According to r2SCAN with HSE06 band edges, an aluminum vacancy defect (v$_\text{Al}$) in AlCuSe$_4$Zn$_2$ (space group No. 121) (remark: further charges may be stable) has an ε(2−/3−) − E$_v$ of 1.70 eV and an E$_c$ − ε(2−/3−) of 0.54 eV.
At the r2SCAN level, Ca$_4$P$_5$Pd$_5$ (space group No. 63) shows an elastic stiffness C11 of 181 GPa, an elastic stiffness C12 of 110 GPa, an elastic stiffness C13 of 50.7 GPa, an elastic stiffness C22 of 187 GPa, an elastic stiffness C23 of 62.0 GPa and an elastic stiffness C33 of 126 GPa.
According to r2SCAN, Au$_3$ScSn$_4$Sr$_2$ (space group No. 115) has a ħω_p of 3.66 eV, an rms electron group velocity at E$_F$ of 5.95 ×10⁵ m/s, an interconnect figure of merit ρλ of 24.1 ×10⁻¹⁶ Ω m², a minimum plasma frequency of 1.48 eV, a maximum plasma frequency of 4.36 eV and a best-axis ρλ of 17.4 ×10⁻¹⁶ Ω m².
At the r2SCAN level, CuSc$_2$Se$_4$ (space group No. 227) shows a L* of 57, an a* of -4, a b* (CIELAB color) of -16 and a C* (CIELAB color) of 17.
At the r2SCAN+rVV10 level, a neutral antimony vacancy defect (v$_\text{Sb}$) in InSbSe (space group No. 156) (antimony-rich environment) shows a formation enthalpy of 1.88 eV.
At the optB88-vdW level, Li$_3$S$_4$Sb (space group No. 215) shows an atomic volume of 21.8 Å³/atom.
According to HSE06, corundum-type In$_2$O$_3$ has a calculated minimum vertical gap between the valence and conduction bands of 2.80 eV. Experiment gives In2O3 (Ia-3) a band gap of 2.7 eV.
According to optB86b-vdW, IrSn$_2$ (space group No. 140) has an atomic volume of 20.1 Å³/atom. When IrSn2 (Fm-3m) is measured, the volume is 21.22 Å³/atom (diffraction).